Calculated properties

HSE06 run on rhombohedral Rb2PoTe3O12 in No. 166 finished: theoretical E_g = 3.11 eV
PBEsol run on trigonal Mg2CdS3 in No. 156 finished: theoretical E_g = 2.07 eV
HSE06 run on orthorhombic Al2PtSrSi in No. 42 finished: theoretical E_g = 0.00 eV
HSE06 run on orthorhombic ordered Zr2As0.5P0.5 in No. 74 finished: theoretical E_g = 0.00 eV
HSE06+D3(BJ) run on trigonal Al6Te2Se3S in No. 156 finished: theoretical E_g = 1.41 eV
r2SCAN run on Zr6InAl in P4/mmm finished: theoretical E_g = 0.00 eV
HSE06 run on hexagonal WLa3O6Cl3 in No. 176 finished: theoretical E_g = 4.56 eV; vs expt.: optical gap = 3.84 eV (powder, diffuse reflectance)
LDA run on orthorhombic TaZrSiGe in No. 47 finished: theoretical E_g = 0.00 eV
HSE06 run on Ca2PF in R-3m finished: theoretical E_g = 1.96 eV
LDA run on CrRePt6 in P4/mmm finished: theoretical E_g = 0.00 eV
HSE06 run on monoclinic ordered In0.5Ga0.25Al0.25Te(100) surface in No. 5, 10.5 Å film (remark: doubtful: the cells may differ in a second way, such as a distortion that only some of them made, so their differences needn't come from the stated change) finished: theoretical E_g = 0.66 eV
r2SCAN run on trigonal Ta2SrBa3O9 in No. 164 finished: theoretical E_g = 3.99 eV
HSE06 run on hexagonal SnAgLa3S7 in No. 173 finished: theoretical E_g = 2.95 eV
HSE06 run on rhombohedral CuSmO2 in No. 166 (remark: 4f levels left out) finished: theoretical E_g = 3.80 eV
mBEEF run on orthorhombic Sn2MgS2Se in No. 71 finished: theoretical E_g = 0.35 eV
HSE06 run on orthorhombic YbSr2Na3Sb2As in No. 38 finished: theoretical E_g = 1.55 eV
HSE06 run on monoclinic MnCsCl4 in No. 12 finished: theoretical E_g = 2.17 eV
DD-r2SCANH with spin-orbit coupling run on rhombohedral In2Mg3S6 in No. 146 finished: theoretical E_g = 3.48 eV
HSE06 run on monoclinic C16H13BrN2O3 in No. 9 finished: theoretical E_g = 3.19 eV
DD-r2SCANH with spin-orbit coupling run on cubic HfMg6O8 in No. 225 finished: theoretical E_g = 8.07 eV
HSE06 run on Hf2TaO5N in P21/c finished: theoretical E_g = 3.58 eV
r2SCAN run on tetragonal Ga6CuBa in No. 123 finished: theoretical E_g = 0.00 eV
r2SCAN run on orthorhombic Ni5SrSb2 in No. 71 finished: theoretical E_g = 0.00 eV
HSE06 run on orthorhombic AlScLi2S4 in No. 74 finished: theoretical E_g = 2.75 eV
HSE06 run on rhombohedral TbPm3Cs4Se8 in No. 166 (remark: 4f levels left out) finished: theoretical E_g = 2.54 eV
r2SCAN run on BaSr3Al8 in R3m finished: theoretical E_g = 0.00 eV
HSE06 run on orthorhombic HfFr2S3 in No. 63 finished: theoretical E_g = 2.99 eV
r2SCAN+rVV10 run on tetragonal SnHgTl2S4 in No. 121 finished: theoretical E_g = 1.22 eV
r2SCAN+SOC run on monoclinic W2TaZrC4(001) surface in No. 11, 9.0 Å film finished: theoretical E_g = 0.00 eV
HSE06 run on Ba3TiSn2O9 in P-3m1 finished: theoretical E_g = 4.34 eV
LDA (VWN) run on trigonal Bi4SnO7 in No. 164 finished: theoretical E_g = 0.00 eV
r2SCAN run on tetragonal ordered Al0.5Ga0.5Ni3 in No. 123 finished: theoretical E_g = 0.00 eV